formula & space group & functional & result & experimental value \\
\hline
D022 titanium trialuminide (TiAl3) & - & PET-OMAD-S (machine-learned potential) & lowest optical phonon at the zone centre (negative if imaginary) 200.6 cm⁻¹; mean linear thermal expansion coefficient at 300 K 13.30 10⁻⁶/K; thermal expansion coefficient across the c axis at 300 K 12.21 10⁻⁶/K; thermal expansion coefficient along the c axis at 300 K 15.47 10⁻⁶/K; mean Grüneisen parameter at 300 K 1.704; heat capacity at constant pressure at 300 K 89.96 J/(mol K) & linear thermal expansion coefficient 13.5 10⁻⁶/K, linear thermal expansion coefficient 14 10⁻⁶/K, heat capacity 98.38 J/(mol K) (298 K) \\
MgB$_2$GeO$_6$ & R-3 & PBEsol & lowest optical phonon at the zone centre (negative if imaginary) 260.2 cm⁻¹; mean electronic relative permittivity 3.373; mean linear thermal expansion coefficient at 300 K 7.166 10⁻⁶/K; mean Grüneisen parameter at 300 K 1.144; heat capacity at constant pressure at 300 K 152.1 J/(mol K); entropy at 298.15 K 116.8 J/(mol K) & - \\
AcThTe$_6$ & Amm2 & r²SCAN+rVV10 & energy above hull 6 meV/atom; cohesive energy 4.35 eV/atom; states at Fermi level 0.21 per eV per atom; unenhanced Sommerfeld coefficient 4.00 mJ/(mol K²); density 7.72 g/cm³; formation energy with spin-orbit coupling -1.193 eV/atom & - \\
Ti$_3$CuN & Cmcm & r²SCAN & energy above hull 0.0 meV/atom; cohesive energy 5.49 eV/atom; states at Fermi level 0.74 per eV per atom; unenhanced Sommerfeld coefficient 8.70 mJ/(mol K²); density 5.63 g/cm³ & - \\
HfCo & Cmcm & r²SCAN & energy above hull 78 meV/atom; cohesive energy 5.88 eV/atom; states at Fermi level 0.33 per eV per atom; unenhanced Sommerfeld coefficient 1.56 mJ/(mol K²); density 12.46 g/cm³; formation energy with spin-orbit coupling -0.345 eV/atom & HfCo (Pm-3m): formation enthalpy -85.6 kJ/mol, or -0.4436 eV/atom (298 K, direct synthesis calorimetry) \\
ErCuO2 & P63/mmc & r²SCAN+U, harmonic, at constant volume & harmonic heat capacity at 298 K by r2SCAN+U 81.2 J/(mol K) & - \\
Y$_2$Cu$_{12}$Al$_5$ & R-3m & r²SCAN & energy above hull 49 meV/atom; cohesive energy 4.12 eV/atom; states at Fermi level 0.44 per eV per atom; unenhanced Sommerfeld coefficient 19.9 mJ/(mol K²); density 6.60 g/cm³ & - \\
Nb$_5$B$_2$Sb & I4/mcm & r²SCAN & energy above hull 52 meV/atom; cohesive energy 6.44 eV/atom; states at Fermi level 0.28 per eV per atom; unenhanced Sommerfeld coefficient 5.28 mJ/(mol K²); density 8.25 g/cm³; formation energy with spin-orbit coupling -0.556 eV/atom & - \\